## Co2MnGe [Fm-3m]
optB86b-vdW results
local spin moment on Co: 1.02 μB
local spin moment on Mn: 2.96 μB
experiment: ordered moment = 0.93 μB (for Co, XMCD), ordered moment = 3.6 μB (L21, for Mn)